Calculated properties

Within vdW-DF2, rock salt indium monotelluride (remark: without LO-TO splitting) is found to have a maximum zone-center phonon frequency (no LO-TO splitting) of 53 cm-1.
V_O in Li₂Ti₆O₁₃ (lithium hexatitanate) [C2/m, no. 12] (4i site at (0.16, 0, 0.9)) was studied in r²SCAN with HSE06 band edges (remark: further charges may be stable), where its charge-state transition level (+1/+2) referenced to the VBM equals 3.72 eV and its charge-state transition level (+1/+2) under the CBM equals 0.91 eV.
AgBO2 [Cc] was studied in r2SCAN meta-GGA, where its K0 equals 25 GPa.
Ca₃(PO₄)₂ (tricalcium phosphate) [R3̄m, no. 166] was studied in r2SCAN meta-GGA, where its slope of Eg versus pressure equals 32.0 meV/GPa, its theoretical derivative of the band gap with respect to ln V equals -3.59 eV, its theoretical dE_g^dir/d ln V equals -3.59 eV and its K equals 112 GPa. In the lab, it shows a bulk modulus of 100.2 GPa (powder, 300 K, synchrotron XRD in diamond-anvil cell to 40 GPa).